First-principles data

We ran hybrid DFT (HSE06) on Sr2PtLi (space group R3m, No. 160) (cell parameters taken from Sr2PtZn) and found that its calculated E_gap is 0.00 eV.
We ran hybrid DFT (HSE06) on Cs2Pb2AsP (space group R3m) and found that its calculated direct gap Eg,dir is 0.985 eV and its orientationally averaged effective hole mass (harmonic average) is 0.422 m_0.
When a Be3W/Al2O3 stack is calculated with DFT (r2SCAN) (remark: a learned potential made the glass), the Φm,vac (separated metal slab) is 4.095 eV and the unrelaxed work of adhesion is 2.660 J/m2.
We ran r2SCAN with HSE06 band edges on a Se_S center in MgMo3S4 (space group P-1, No. 2) (Wyckoff position 2i (0.21, 0.67, 0.2), at the chemical potential limit that most favours the defect) and found that its formation energy for EF in the middle of the band gap is 0.20 eV.
We ran DFT (r2SCAN) on a (100) slab of AgZn2InTe4 (space group I-4, No. 82) and found that its surface energy σ is 0.54 J/m2.
When Rh2NiAl (space group P4/mmm, No. 123) is calculated with DFT (r2SCAN), the maximum ρλ over the transport axes is 20.1 ×10⁻¹⁶ Ω m².
When Mn2Ir (space group Cmmm) is calculated with r2SCAN, with independent particles, the imaginary part of the film's refractive index at 365 nm is 3.55 and the refractive index n of the film at 365 nm is 2.57.
When Ca2NiIrN2 (space group P42/mnm, No. 136) is calculated with DFT (r2SCAN), the principal EFG component Vzz at the Ca site is -1.45 ×10²¹ V/m², the electric field gradient asymmetry η at the calcium nucleus is 0.00, the magnitude of the Ca quadrupole coupling constant is 1.43 MHz, the highest nuclear quadrupole resonance frequency of calcium is 0.306 MHz, the principal EFG component Vzz at the N site is -3.92 ×10²¹ V/m² and the electric field gradient asymmetry η at the nitrogen nucleus is 0.09.
We ran DFT (r2SCAN) on La3Ga4Si6 (space group P-3m1) and found that its stiffness coefficient c11 is 102 GPa, its stiffness coefficient c12 is 69.2 GPa, its stiffness coefficient c13 is 51.8 GPa, its stiffness coefficient c33 is 124 GPa, its stiffness coefficient c44 is 41.5 GPa and its stiffness coefficient c14 is 12.0 GPa.
We ran r2SCAN+U on Ba3Ti2NbO9 (space group P-3m1, No. 164) and found that its plasma frequency is 1.99 eV, its √⟨v_F²⟩ is 3.54 ×10⁵ m/s, its figure of merit ρ0λ is 44.6 ×10⁻¹⁶ Ω m², its lowest plasma frequency ωp is 0.80 eV, its largest principal value of ωp is 2.37 eV and its ρ × λ (best axis) is 31.5 ×10⁻¹⁶ Ω m².
We ran r2SCAN+rVV10 on Y5AsTe5 (space group C2/m) and found that its small-sphere absorption in water over the 400–700 nm range is 6.9 μm²/μm³ and its small-sphere absorption in water over the 700–1350 nm range is 14 μm²/μm³.
We ran DFT (r2SCAN) on YCo4B (space group P6/mmm, No. 191) and found that its real part of the dielectric constant at a wavelength of 633 nm is -6.2 and its imaginary relative permittivity (2nk) at 633 nm is 23.
When BiCrO3 (bismuth chromite) (space group C2/c, No. 15) (at 300 kelvin) is calculated with r2SCAN+U, the third-order force as a percentage of the second-order force for classical thermal displacements is 14, the four-phonon percentage of the total scattering rate of heat-carrying phonons is 11 and the wave-like tunneling share of κL in percent is 13.
We ran DFT (r2SCAN) on CdLiVO4 (space group Cmcm) (at 5 GPa) and found that its εs is 8.8.
When La2ScS3 (space group P-3m1, No. 164) is calculated with DFT (r2SCAN), the mean Bader basin volume V_Bader of La is 22.4 Å3, the mean Bader basin volume V_Bader of Sc is 11.4 Å3 and the mean Bader basin volume V_Bader of S is 26.7 Å3.
We ran DFT (r2SCAN) on a (11-1) slab of Pb16Tm7LuSb8O48 (space group C2, No. 5) and found that its surface energy σ is 0.84 J/m2.
When CoPdSn4 (space group P4/mmm, No. 123) is calculated with MACE-MPA-0 (machine-learned potential), the lowest optical phonon frequency at Γ (imaginary shown as negative) is 62.35 1/cm.
We ran PET-OMat-S (machine-learned potential) on Ga3AlN3P (space group P3m1, No. 156) (remark: without LO-TO splitting) and found that its maximum zone-center phonon frequency (no LO-TO splitting) is 707 1/cm.
We ran DFT (r2SCAN) on Sc2ZnGa3 (space group Fmmm, No. 69) and found that its calculated E_gap is 0.00 eV.
We ran r2SCAN+U on EuScSb (space group I4/mmm, No. 139) and found that its magnon energy bandwidth is 23 meV.
We ran DFT-PBEsol on post-perovskite magnesium metagermanate (space group Cmcm, No. 63) and found that its calculated E_gap is 2.77 eV. Experiment gives MgGeO3 (Pbca) an optical gap of 5.68 eV (polycrystal, 295 K, diffuse reflectance).
When electrons in LaGaOSe2 (space group Pca21) is calculated with r2SCAN+SOC, the (PF/τ)_max (300 K) is 4.1 ×10¹⁰ W/(m K² s), the (PF/τ)_max (600 K) is 8.0 ×10¹⁰ W/(m K² s) and the (PF/τ)_max (900 K) is 13 ×10¹⁰ W/(m K² s).
When Zr7NbC8 (space group Fm-3m, No. 225) is calculated with DFT (r2SCAN), the E_f is -0.97 eV/atom.
When Si on Ti's site in amorphous TiO2 (mean over sites) is calculated with hybrid DFT (HSE06) (remark: this method missed its lab check; a learned potential made the glass), the E_vert(+1→0) referenced to the valence band maximum is 2.55 eV and the E_CBM − ε_vert(+1→0) is 1.68 eV.